[RPBE] NaAsS2 (P21/c) (remark: it relaxed far from the starting structure): computed direct gap E_g^dir = 1.43 eV; vs measured: band gap 2.23 eV
[PBEsol+D3(BJ)] AuBaMg₂Zn (I4mm, #107): DOS near E_F (about ±0.2 eV) = 0.689 states/eV per atom
[HSE06] BiLa₃Na₄S₈ (R-3m, #166): computed E_gap with SO coupling = 2.77 eV
[PBEsol] (111)-oriented Al₃Pd surface (Cmcm, #63): specific surface energy = 1.2 J m⁻²
[r2SCAN] BiTeTi₃ (P2₁/m, #11): plasma energy ħω_p = 1.38 eV, v_F,rms = 1.70 ×10⁵ m/s, bulk resistivity × electron mean free path = 47.2 ×10⁻¹⁶ Ω m², lowest plasma frequency ω_p = 1.11 eV, largest intraband plasma frequency = 1.55 eV, resistivity–mean free path product along the best axis = 36.6 ×10⁻¹⁶ Ω m²
[r²SCAN+rVV10] InSbZn (Pnma, #62): ε_1 at 633 nm = 1.1, ε_2 at 633 nm = 53
[r²SCAN+rVV10] Sr4As2Te (I-42d), neutral Te vacancy, Te-rich: formation energy = 4.4 eV
[PET-MAD-S 1.6 (machine-learned potential)] In₃Ru (P4₂/mnm, #136), +3.6% shear strain between [001] and [110]: softest optical mode frequency at q = 0 (negative if unstable) = 57.92 cm-1
[r²SCAN+rVV10 shifted to the HSE06 gap] Ba₄Cl₁₀K (C2/m, #12): RI at 589 nm (along b) = 1.71, 589 nm refractive index for polarization 42° off the c-axis = 1.71, refractive index at 589 nm in a direction 38° from the a axis = 5.35
[r2SCAN] Al₆PtY₂ (P-3m1, #164): N_4d(E_F) of Y in states/(eV·Y atom) = 0.78, N_5d(E_F) of Pt in states/(eV·Pt atom) = 0.30, N_3p(E_F) of Al in states/(eV·Al atom) = 0.25
[r2SCAN] AlC₂O₆Tl (R-3, #148): crystal density = 4.81 g cm⁻³, energy above the convex hull of competing phases = -46 meV per atom, E_coh = 5.65 eV/atom
[PBEsol] Ta3AlC (Cmcm): G = 105 GPa, E = 272 GPa